Computed values

Formula & Space group & System & Functional & Remark & Result & measured \\
\hline
LaRhN & P42/mmc & - & r2SCAN & - & density of electronic states at ε$_{F}$ 0.31 per eV per atom & - \\
Fe5CoSi2 & P-4m2 & - & r2SCAN with spin–orbit coupling & - & magnetic anisotropy constant K -0.019 MJ/m³; magnetocrystalline anisotropy (MCA) -0.0018 meV per magnetic atom; total spin magnetisation (μ₀M_spin) 1.61 T & - \\
Sc$_{11}$Nb$_{3}$O$_{24}$ & P1 & - & r2SCAN shifted to the HSE06 gap & - & 589 nm refractive index for polarization 50° off the c-axis 2.14; refractive index for 589 nm light polarised at an angle of 46° to the a-axis 2.19; refractive index n at 38° from [010] (λ = 589 nm) 2.19 & - \\
γ-manganese dioxide & C2/m & - & r2SCAN+U & - & ΔE$_{f}$ -1.83 eV per atom & MnO2 (phase not stated): formation enthalpy -124.5 kcal/mol (298 K, crystalline) \\
Y$_{6}$PTe$_{3}$Se$_{2}$ & C2/m & - & r2SCAN+rVV10 & - & hyperbolic bandwidth 0.35 eV; avg. Im ε$_{inter}$ for λ from 800 to 2500 nm 17 & - \\
Zr2Pt2AlSb & I-42d & - & r2SCAN & signs depend on the cell's orientation & r$_{41}$ -0.25 pm/V; r$_{63}$ -0.18 pm/V & - \\
MnTiF$_{6}$ (manganese hexafluorotitanate) & P-1 & - & PBEsol & - & highest spin moment of any atom 4.285 μ_B & - \\
Au$_{2}$NbGa & P4/mmm & - & r2SCAN & - & hyperbolic bandwidth 0.00 eV; avg. Im ε$_{inter}$ for λ from 800 to 2500 nm 35 & - \\
Nb4H3Se2S6 & P63/mmc & - & r2SCAN+rVV10 & the magnetic order is undecided & maximum local moment m$_{max}$ 0.09 μ_B; net magnetization 0.04 T; abs(P(E$_{F}$)) 66 % & - \\
LaCoGe3 & I4mm & - & r2SCAN & - & cell parameter a 4.338 angstrom; unit cell dimension c 9.845 angstrom; density 7.452 g/cc; mean nearest-neighbour (NN) spacing 2.486 angstrom; min. Co–1NN distance 2.292 angstrom; distance from Co to its farthest first-shell neighbor 2.353 angstrom & a = 4.35, c = 9.868 Å (diffraction) \\
Er3CuGeS7 & P63 & - & r2SCAN & - & effective mass of electrons in the (001) plane 0.96 mₑ; m$_{e}$* along c 0.41 mₑ & - \\
Tc$_{5}$RuSb & P2$_{1}$/m & - & r2SCAN & - & density 10.30 g/cc; energy above the convex hull of competing phases 69 meV/atom & - \\
GaAlSe3 & Cmc21 & sheet, 2 layers & HSE06+D3 & - & mean nearest-neighbour (NN) spacing 2.410 angstrom; out-of-plane distance between the outermost atoms 17.06 angstrom; mean layer spacing 9.892 angstrom & - \\
Zr$_{6}$CuGa$_{2}$ & P-62m & - & r2SCAN & - & incompressibility 112 GPa & - \\
Y$_{2}$Ag$_{3}$BiSe$_{6}$ & C2/m & - & r2SCAN shifted to the HSE06 gap & - & refractive index for 589 nm light polarised at an angle of 15° to the a-axis 3.67; 589 nm refractive index for polarization 26° off the c-axis 3.91; n (E ∥ b, λ = 589 nm) 4.01 & - \\
TaSe$_{3}$(001) deposited on ferroelectric orthorhombic HfO$_{2}$(110) & - & - & r2SCAN+rVV10 & - & shortest nearest-neighbour distance across the interface 2.82 angstrom; interface dipole (ID) 0.147 eV & - \\
Fe$_{4}$Au & I4/m & - & r2SCAN & - & reflectivity (450 nm) 53 %; reflectivity (550 nm) 55 %; reflectivity (633 nm) 61 %; reflectivity (650 nm) 62 % & - \\
KVO$_{2}$Cl & P2$_{1}$/m & - & r2SCAN+U & - & distance to the convex hull 100 meV/atom; density 2.48 g/cc & - \\
Ge3S4SeTe & - & 2D form & HSE06@PBE & - & calculated VBM–CBM gap 0.73 eV & - \\
Hf$_{3}$Ag$_{4}$ & I4/mmm & - & r2SCAN & - & mean atomic volume 18.9 Å^3/atom & - \\
Ti$_{3}$Mo$_{2}$Pd & P4/mmm & - & r2SCAN & - & unscreened Drude plasma energy 4.73 eV; smallest principal value of unscreened ħω_p 3.70 eV; lowest plasmon energy ħω_pl 10.75 eV; LSPR quality factor −ε′/ε″ (λ = 633 nm) 0.21; solar-weighted absorptance of an optically thick sample 35 %; visible transmittance T$_{vis}$ at a film thickness of 10 nm 20 % & - \\
Nb$_{4}$N$_{5}$ & I4/m & at T = 600 K & r2SCAN & - & cubic anharmonicity of the forces at classical thermal amplitudes as a percentage of the harmonic term 20; four-phonon percentage of the total scattering rate of heat-carrying phonons 14; percent of lattice heat conduction due to interband phonon tunneling 5 & - \\
HfFeAl$_{5}$ & P4/mmm & - & r2SCAN & - & incompressibility 111 GPa & - \\
Na$_{3}$Ti$_{2}$CoO$_{6}$ & C2/m & - & r2SCAN & - & mean atomic volume 10.4 Å^3/atom & - \\
alpha-alumina & R-3c & H interstitial adjacent to a missing O atom & r2SCAN & the atom fills the vacancy & metastable charge-state transition level (2+/+) referenced to the VBM -0.61 eV; metastable charge-state transition level (+/0) referenced to the VBM 6.19 eV & - \\
Ba$_{3}$Bi$_{2}$Al$_{2}$O$_{3}$ & R32 & - & r2SCAN & - & rigidity modulus 25 GPa; elastic modulus (E) 62 GPa & - \\
BaPd$_{2}$P$_{4}$ & I4/mmm & - & r2SCAN & - & plasma frequency 3.0 eV; RMS Fermi speed 0.52 ×10⁶ m/s; N_↑(E$_{F}$) + N_↓(E$_{F}$) 0.24 per eV per atom; λ 0.38; transport electron-phonon coupling constant 0.41; λ$_{tr}$-weighted median phonon energy 12 meV & - \\
hafnon (hafnium silicate) & - & substitutional Ti on the Hf site adjacent to substitutional La on the Hf site & HSE06 & shallow levels aren't counted & maximum stable defect charge q 2 e; minimum stable defect charge q -3 e & - \\
Ba2TaWO6 & Fm-3m & at 300 K & r2SCAN+U & - & median free path of the heat carriers 24 nm; median group velocity of heat-carrying phonons 2.8 km/s; median relaxation time τ of the heat carriers 10 ps & - \\
Cd0.233Mg0.767CN2 & R-3m & random alloy & HSE06 & - & bandgap calculated with spin–orbit coupling (SOC) 4.46 eV & - \\
LaMg$_{2}$Al & F-43m & - & r2SCAN & - & CIE L* 84; CIELAB a* (+ red, − green) -2; color parameter b* -5; C*$_{ab}$ 6 & - \\
Ca$_{3}$Y$_{2}$ScPt$_{6}$ & C2 & - & SevenNet-l3i5 (machine-learned potential) & - & mean atomic volume 22.1 Å^3/atom & - \\